First-principles data

According to hybrid DFT (HSE06), wolframite-type nickel(II) molybdate (P2/c, no. 13) (at 20 GPa) has a maximum local spin moment of 1.681 μB. As measured, NiMoO4 (C2/m) at ambient pressure has an ordered moment of 1.45 μB (for Ni, 1.5 K, neutron powder diffraction).
At the PBEsol+U level, rhombohedral ZnCrF$_6$ (R$\bar{3}$, no. 148) (-2.4% uniaxial strain along [0001]) shows a maximum local spin moment of 1.989 μB.
According to B1WC, monoclinic nickel(II) tungstate (P2/c, no. 13) (-0.75% biaxial strain in the (010) plane) (remark: not the ground state) has a maximum local spin moment of 1.684 μB. Experiment gives unstrained NiWO4 (P2/c) an ordered moment of 2.25 μB (single crystal, for Ni, single-crystal neutron diffraction).
According to r²SCAN-L, orthorhombic Ca$_3$VO$_4$ (Cmmm, no. 65) (remark: not the ground state) has a maximum local spin moment of 2.549 μB.
At the TASK level, rhombohedral Sr$_2$La$_2$NiW$_2$O$_{12}$ (R$\bar{3}$m, no. 166) (at 20 GPa) shows a maximum local spin moment of 1.632 μB. When Sr2La2NiW2O12 (R-3) at ambient pressure is measured, the ordered moment is 1.84 μB (for Ni, 1.7 K, neutron powder diffraction).
At the HSEsol level, rhombohedral WVTe$_4$ (R3m, no. 160) (on the lattice of WMoTe4) shows a maximum local spin moment of 1.425 μB.
According to HSE03, 2H-vanadium(IV) telluride has a maximum local spin moment of 1.417 μB.
At the vdW-DF2 level, trigonal ZrVBr$_6$ (P$\bar{3}$1m, no. 162) (at 3 GPa) shows a maximum local spin moment of 2.376 μB.